## AlCd2NaO4 [I-42m]
r2SCAN results
first-neighbor distance r(Al–O): 1.77 Å
first-neighbor distance r(Cd–O): 2.19 Å
first-neighbor distance r(Na–O): 2.34 Å

## CuAl2-type iron digermanide, (110) biaxial strain, ε = +2.4%
r2SCAN results
remark: without LO-TO splitting
top zone-centre optical mode: 267 cm-1

## gallium nitride, Ge_Ga–Ca_Ga
HSE06 results
net spin moment at charge +1: 1 Bohr magnetons
net spin moment at charge 0: 0 Bohr magnetons

## AgMgTe2 [Amm2]
r2SCAN+rVV10 results
principal EFG component Vzz at the Ag site: -3.52 ×10²¹ V/m²
EFG asymmetry parameter η at the Ag site: 0.47
principal EFG component Vzz at the Mg site: 0.37 ×10²¹ V/m²
EFG asymmetry parameter η at the Mg site: 0.11
size of the Mg NMR quadrupolar coupling CQ: 1.76 MHz
highest zero-field quadrupole resonance frequency of the Mg nuclei: 0.527 MHz

## iridium pernitride [P2_1/c]
LDA results
lowest q = 0 optical phonon frequency ν_opt (minus sign if imaginary): 182.8 cm-1

## GaZn2Ba3 [C2/c]
PBEsol results
net magnetization: 0.00 μB per atom

## Hg2PCl2 [C2/m]
r2SCAN+rVV10 results
theoretical Eg^dir (with SOC): 2.51 eV

## SnCr2MnO6 [R3], temperature: 600 K
r2SCAN+U results
upper cut-off frequency enclosing 50% of the integrated spectral thermal conductivity κ(ω): 74 cm-1
upper cut-off frequency enclosing 90% of the integrated spectral thermal conductivity κ(ω): 145 cm-1

## ZrNa2I6 [R-3]
r2SCAN+rVV10 shifted to the HSE06 gap results
theoretical optical absorption onset relative to Eg: 0.09 eV
direct-transition absorption onset at α = 10 × 10⁴ cm⁻¹: 2.94 eV
direct optical absorption coefficient α at λ = 589 nm: 0.00 per μm
ideal solar cell efficiency for a 0.5 μm thick absorber with direct absorption only: 8.1 %

## KBi(C2O4)2·5H2O [Fdd2]
r2SCAN+rVV10 results
energy above the ground-state hull: 33 meV/atom
cohesive energy (E_coh): 4.50 eV per atom
theoretical density: 2.87 g/cc
spin-orbit-corrected formation energy per atom: -1.217 eV per atom

## GaNi2La2 [Cmmm]
r2SCAN results
unscreened plasma frequency: 3.94 eV
rms Fermi velocity ⟨v_F²⟩^(1/2): 4.60 ×10⁵ m/s
λ × ρ0: 15.3 ×10⁻¹⁶ Ω m²
lowest free-carrier plasma energy: 2.73 eV
maximum plasma energy ħω_p: 4.68 eV
resistivity scaling figure of merit ρλ for the best axis: 11.2 ×10⁻¹⁶ Ω m²

## HfZrCN [R3m]
PBEsol+SOC results
theoretical bandgap: 0.00 eV

## ordered Ga0.2Al0.8Sb [Imm2], Mg_Al, Wyckoff 4d, x = 0, y = 0.2, z = 0.0
HSE06 results
(-1/0) defect level above the top of the valence band: 0.03 eV
(-1/0) defect level below the bottom of the conduction band: 1.57 eV

## Y4Sb3Te3 [P4mm]
r2SCAN+rVV10 results
theoretical bandgap: 0.00 eV

## Ru2TaMg [P4/mmm]
PBEsol+SOC results
E_f: -0.31 eV per atom

## rhodium silicide [Pnma]
r2SCAN results
mean linear CTE at 300 K: 8.8 ×10⁻⁶ K⁻¹
fully quasi-harmonic thermal expansion coefficient at 300 K: 9.3 ×10⁻⁶ K⁻¹
average Gruneisen parameter at 300 K: 1.92
isochoric temperature derivative of pressure at 300 K: 5.1 MPa/K
volumetric expansion from zero-point vibrations relative to the static lattice: 0.50 % of volume

## AgSrAs [I4_1md]
r2SCAN+rVV10 results
Im ε_inter at ħω = 0.5 eV: 1.1
Im ε_inter at ħω = 0.75 eV: 1.6
Im ε_inter at ħω = 1 eV: 2.5
Im ε_inter at ħω = 1.25 eV: 3.3
Im ε_inter at ħω = 1.5 eV: 5.2
Im ε_inter at ħω = 2 eV: 13

## AlGa2V3 [Cmmm]
r2SCAN results
atomic volume: 14.4 Å^3/atom

## CdH2P2O7 [C2/c]
r2SCAN results
stiffness matrix element C11: 123 GPa
stiffness matrix element C12: 42.7 GPa
stiffness matrix element C13: 49.1 GPa
stiffness matrix element C22: 110 GPa
stiffness matrix element C23: 39.8 GPa
stiffness matrix element C33: 62.9 GPa

## RePbO4I [Pmn2_1]
r2SCAN results
energy above the ground-state hull: 19 meV/atom
cohesive energy (E_coh): 4.80 eV per atom
theoretical density: 6.78 g/cc
spin-orbit-corrected formation energy per atom: -1.460 eV per atom

## titanium disilicide on silicon(001), with Al segregated at the interface
r2SCAN results
areal energy density of the interface: 1.45 J m⁻²

## MgKSb [P4/nmm]
r2SCAN results
theoretical density: 3.207 g/cc
⟨dNN⟩: 3.157 Å
unit-cell edge length a: 4.819 Å
lattice parameter c: 8.259 Å
mean bond length at the Sb site for 4-fold coordination: 2.920 Å
experimental value: a = 4.812, c = 8.202 Å

## In3Zr2 [Fdd2]
r2SCAN results
atomic volume: 22.3 Å^3/atom

## arsenopyrite-type RuSbTe [P2_1/c], Vac_Te^0, in the tellurium-rich limit
r2SCAN results
formation energy E_f: 3.90 eV